DFT results

We ran HSE06+BSE on SrHOCl (C2/m) and found that its binding energy E_bind of the lowest momentum-direct exciton is 0.869 eV, its first bright exciton energy EX is 5.562 eV and its n(589 nm) with excitonic effects is 1.772.
When SrW2O6 (C2/m) is calculated with r²SCAN+U, the pressure derivative of the highest mode frequency is 2.9 cm-1/GPa, the Grüneisen constant of the highest-frequency vibration is 0.32, the minimum of −∂ln ωi/∂ln V over modes with ωi ≥ 50 cm-1 is -0.26 and the modulus of volume elasticity is 86 GPa.
When Cs2PdBr4 (P4/mmm) is calculated with r²SCAN+rVV10, the m*_DOS (electrons) is 2.0 m_0, the effective density of states in the conduction band at room temperature is 7.3e+19 cm^-3, the energy separation to the next conduction band is 3.59 eV, the effective mass (holes) is 9.0 m_0, the hole density-of-states effective mass is 9.8 m_0 and the effective density of states for holes at room temperature is 7.7e+20 cm^-3.
When Hf₄CAs₂N (P-3m1) is calculated with r²SCAN, the Bader partial charge averaged over Hf sites is 1.81 e, the Bader partial charge averaged over C sites is -2.24 e, the Bader partial charge averaged over As sites is -1.51 e and the Bader partial charge averaged over N sites is -2.00 e.
We ran r²SCAN on Sr₂Pd₃AlGe₄ (strontium palladium aluminum germanide) (P-4m2) and found that its EFG tensor eigenvalue Vzz for Sr is 2.81 ×10²¹ V/m², its η of the EFG at Sr is 0.40, its unsigned quadrupole coupling constant (QCC) of Sr is 20.7 MHz, its max. NQR freq. (Sr) is 3.41 MHz, its EFG tensor eigenvalue Vzz for Al is -1.08 ×10²¹ V/m² and its η of the EFG at Al is 0.00.
We ran r²SCAN+rVV10 on Pnma Ca2Sn(001) on P4/nmm SrHCl(001) and found that its work of separation is 0.44 J/m^2, its minimum atom–atom distance between film and substrate is 2.73 Å and its interface dipole potential is 0.28 eV.
We ran HSE06 on the Au-In-Al compound Au₄InAl (C2/m) and found that its calculated bandgap is 0.0 eV.
When ZnSrOSe (Pnma) is calculated with r²SCAN, the energy above hull (E_hull) is 21 meV/atom, the E_coh is 4.14 eV per atom and the density ρ is 4.90 g cm⁻³.
We ran DD-RSH-CAM on an Auᵢ center in polar orthorhombic HfO₂ (Pca2₁) (remark: further charges may be stable) and found that its charge-state transition level (+3/+4) referenced to the VBM is 1.01 eV, its charge-state transition level (+3/+4) under the CBM is 6.18 eV, its charge-state transition level (+2/+3) referenced to the VBM is 2.25 eV, its charge-state transition level (+2/+3) under the CBM is 4.94 eV, its charge-state transition level (+1/+2) referenced to the VBM is 2.40 eV and its charge-state transition level (+1/+2) under the CBM is 4.78 eV.
We ran HSE06 on Mg₆Hf₉N₁₆ (magnesium hafnium nitride) (I-42m) and found that its density ρ is 9.11 g cm⁻³ and its energy relative to competing phases is 20 meV/atom.
We ran HSE06 on Y₂ZrO₅ (yttrium zirconium oxide) (C2/c) and found that its calculated bandgap is 4.8 eV.
We ran r²SCAN on LiSrSb (lithium strontium antimonide) (Pnma) and found that its volume is 28 Å3/atom. Experiment gives it a volume of 27.29 Å³/atom (diffraction).
We ran r²SCAN+U+rVV10 on RbCrCl₃ (rubidium chromium chloride) (C2/c) and found that its formation energy per atom is -1.8 eV per atom.
We ran HSE06 on Pb6ZnSTe6 (R3m) (remark: doubtful: the cells may differ in a second way, such as a distortion that only some of them made, so their differences needn't come from the stated change) and found that its lowest optical-branch frequency at the BZ center (negative for an imaginary mode) is -29.52 cm^-1.
When C5H11NO2S (C2/c) is calculated with HSE06, the calculated bandgap is 5.0 eV.
When amorphous B₆₁C₆H₃₃ (at.%, ρ = 1.911 g/cm³) is calculated with r²SCAN+rVV10 (remark: a learned potential made the glass), the Young's modulus E is 173.068 GPa, the mean number of nearest neighbours is 5.818, the mean bond length ⟨d⟩ is 1.751 Å, the per-atom formation energy is 0.097 eV per atom and the mean normal stress (positive in compression) is 9.007 GPa.